DFT results

formula & symmetry & theory & bulk modulus K [GPa] & measured \\
\hline
Ca2Pd4GaSi3 & P-4m2 & r²SCAN & 112 & - \\
Rb2AuO2 & I4/mmm & r2SCAN+rVV10 & 32 & - \\
Ba2Mg2As2O & C2/m & r²SCAN & 52 & - \\
ZrTiSe4 & P2/m & r2SCAN+rVV10 & 36 & - \\
Ba2LaIrO6 & P42/m & r²SCAN & 132 & - \\
Ba2MgFeO6 & Fm-3m & r2SCAN+U & 126 & - \\
Zr3Cu4Si2 & P-62m & r²SCAN & 150 & - \\
HfZn3 & Pm-3m & r²SCAN & 113 & - \\
BaS4O13 & C2/c & r²SCAN & 22 & - \\
Ba2ScAgO4 & P4/mmm & HSE & 89 & - \\
AsCl2Br & P1 & PET-OMat-S+D3(BJ) (machine-learned potential) & 6 & - \\
GeSb2 & P-3m1 & r2SCAN+rVV10 & 68 & - \\
C11b NbSi2 & I4/mmm & GGA-PBEsol & 182 & NbSi2 (P6222): bulk modulus 191.5 GPa (single crystal, resonant ultrasound spectroscopy) \\
Hf2TiV2Se10 & P-3m1 & rVV10 & 39 & - \\
TiV2Al & I4/mmm & GGA-PBEsol & 153 & - \\
Hf2ZrAs2 & P4/mbm & r²SCAN & 140 & - \\
Sr2Au6Sn & Fm-3m & r²SCAN & 73 & - \\
WIr8 & I4/mmm & PET-OMat-S (machine-learned potential) & 326 & - \\
CaRh2Sn & Fm-3m & r²SCAN & 131 & - \\
Ti6PdGe2 & P-62m & r²SCAN & 134 & - \\
Ca2ScRuO6 & P21/c & r²SCAN & 169 & - \\
PdPt6Zn2 & C2/m & r²SCAN & 225 & - \\
aluminate sodalite Ca4Al6O12S & - & r²SCAN & 95 & - \\
SrAuIn3 & I4mm & r²SCAN & 55 & - \\